* VCrB2 [Amm2], +2.25% biaxial strain in the (001) plane: DFT (LDA) density of states within about 0.2 eV of the Fermi level 0.601 states/eV per atom, mean Fermi velocity 3.330 10⁵ m/s
* θ-TaN: G₀W₀@r2SCAN lifetime of electrons at 2 eV by G0W0 25.7 fs, inelastic mean free path of electrons at 2 eV by G0W0 18.1 nm, inelastic mean free path of electrons at 5 eV by G0W0 2.0 nm, lifetime of holes at 2 eV by G0W0 17.9 fs, inelastic mean free path of holes at 2 eV by G0W0 7.7 nm
* Mg8In2Sn [C2/m, #12]: DFT (r2SCAN) field gradient Vzz (In) 4.86 ×10²¹ V/m², field gradient's asymmetry (In) 0.46, quadrupole coupling size (In) 90.8 MHz, highest NQR line (In) 14.9 MHz, field gradient Vzz (Sn) -3.63 ×10²¹ V/m², field gradient's asymmetry (Sn) 0.62
* ferroelectric LiTaO3 [R3c, #161]: DFT (LDA) energy of formation -3.02 eV/atom; vs lab value: formation enthalpy = -1416 kJ/mol (rhombohedral, powder, 298 K, oxide melt solution calorimetry with thermochemical cycle)
* Li2CaZrS4 [P2/m, #10]: DFT (r2SCAN) hole mass (at 2° from the normal to the bc plane) 0.61 m_e, hole mass (along b) 1.2 m_e, hole mass (at 2° from c) 1.9 m_e
* C7H3AgN2O2S [P21/c]: r2SCAN+rVV10 shifted to the HSE06 gap refractive index at 589 nm (at 40° from c) 1.66, refractive index at 589 nm (at 33° from a) 2.25, refractive index at 589 nm (along b) 2.30
* BaNb4O6(001) [P4/mmm]/NbO(100) [Pm-3m] junction: r2SCAN+rVV10 work of separation 4.04 J/m², shortest distance across 2.10 Å, contact potential -0.156 eV
* Pd5Ag2Au2 [P-1, #2]: DFT (r2SCAN) volume 16.0 Å³/atom
* Sr2In2Se5 [Ima2, #46]: evGW@r2SCAN calculated band gap 1.11 eV
* MnAlO3 [P-1, #2]: r2SCAN + SOC orbital moments (spins along [−0.81 1 −0.47], Mn) -0.022 μB
* SrCa2WO6 [R3]: DFT (r2SCAN) powder d 1.87 pm/V, largest d with pump and harmonic polarised alike 2.49 pm/V, Miller ratio 0.087 pm/V
* SrMg2Ga2N4 [Cm, #8], (0 1 0)-oriented surface, terminated by SrMg2Ga2N4 over SrMg2Ga2N4, from the bulk band edges: hybrid DFT (HSE06) surface ionization energy 4.91 eV
* ScZr5Al2 [Pbam, #55]: DFT (r2SCAN) quadrupole coupling size (Al) 0.346 MHz, highest NQR line (Al) 0.092 MHz
* VPdAu2 [P21/m, #11]: DFT (r2SCAN) mean Bader basin volume (V) 10.8 Å³, mean Bader basin volume (Pd) 16.7 Å³, mean Bader basin volume (Au) 18.5 Å³
* Ba2MnO4 [I4/mmm, #139]: r2SCAN+U energy above hull 27 meV/atom, density 6.38 g/cm³
* Ti3MoNi [R3m, #160]: DFT (r2SCAN) net moment 0.00 μB/atom
* Ba(OH)Cl·4H2O [P-1, #2]: r2SCAN+rVV10 electrons per atom (filled shells, Cl 3p) 5.7, band centre from the valence band top (filled shells, Cl 3p) -0.60 eV
* Na2Se5 [C2/m], +0.75% shear strain between [001] and [010]: HSE03 calculated smallest direct gap 1.404 eV, median energy of the optical transitions 3.192 eV
* LaFeCoSi2 [I-4m2, #119]: DFT (r2SCAN) energy of formation -0.55 eV/atom
* Sc3Pt2CuIn3 [P-62m, #189]: DFT (r2SCAN) calculated band gap with spin-orbit coupling 0.00 eV
* C9H11Br2NO5 [P-1, #2]: r2SCAN+rVV10 electrons per atom (filled shells, N 2p) 1.9, band centre from the valence band top (filled shells, N 2p) -7.55 eV, electrons per atom (filled shells, Br 4p) 5.0, band centre from the valence band top (filled shells, Br 4p) -1.39 eV
* Ba3PtO4 [I4/mmm, #139], -0.5% biaxial strain in the (001) plane: PET-OMat-S+D3(BJ) (machine-learned potential) lowest optical phonon at the zone centre (negative if imaginary) 35.84 cm⁻¹
* Hf3Ni4Ge4 [Immm, #71]: DFT (r2SCAN) interband ε2 (0.5 eV) 43, interband ε2 (0.75 eV) 32, interband ε2 (1 eV) 28, interband ε2 (1.25 eV) 29, interband ε2 (1.5 eV) 26, interband ε2 (2 eV) 20
* Sn4SbAs5 [I4/mmm]: DFT (r2SCAN) volume 23.9 Å³/atom
* GeF2(100) [P212121]/RuAl2(101) [Fddd] stack: r2SCAN+rVV10 with HSE06 band edges valence offset (film less substrate) -3.17 eV, conduction offset (film less substrate) 1.37 eV
* Mg8PdAu2 [Immm]: DFT (r2SCAN) reflectance (450 nm) 68 %, reflectance (550 nm) 61 %, reflectance (633 nm) 60 %, reflectance (650 nm) 61 %
* YAg3S3 [R-3, #148], valence-band holes: r2SCAN + SOC Seebeck coefficient at 300 K (doping 1e+18 per cm³) 583 μV/K, Seebeck coefficient at 300 K (doping 1e+19 per cm³) 390 μV/K, Seebeck coefficient at 300 K (doping 1e+20 per cm³) 222 μV/K, Seebeck coefficient at 300 K (doping 1e+21 per cm³) 78 μV/K
* LaMgAg2In2 [P-3m1]: DFT-PBEsol (remark: without LO-TO splitting) top optical phonon 191 cm-1
* BaTa2F11 [Ibam, #72]: DFT (r2SCAN) sizes of spin moments (with spin-orbit coupling, Ta) 0.19 μB, net spin moment (with spin-orbit coupling) 0.95 μB per formula unit
* CrAgAu6 [P4/mmm, #123]: DFT (r2SCAN) shear modulus 25.7 GPa, Young's modulus 72.6 GPa, Poisson ratio 0.41, density 16.1 g/cm³, hydrostatic bulk modulus 139 GPa, universal anisotropy index 0.64
* TmPS [Pnma, #62]: DFT (r2SCAN) bulk over shear modulus 1.50, longitudinal sound speed 5.05 km/s, transverse sound speed 3.00 km/s, mean sound speed 3.32 km/s, Debye temperature 371 K, minimum lattice thermal conductivity 0.86 W/(m K)
* BaTiO3 [P21/m, #11], valence-band holes: HSE06 + SOC Seebeck coefficient at 600 K (doping 1e+18 per cm³) 743 μV/K, Seebeck coefficient at 600 K (doping 1e+19 per cm³) 545 μV/K, Seebeck coefficient at 600 K (doping 1e+20 per cm³) 348 μV/K, Seebeck coefficient at 600 K (doping 1e+21 per cm³) 165 μV/K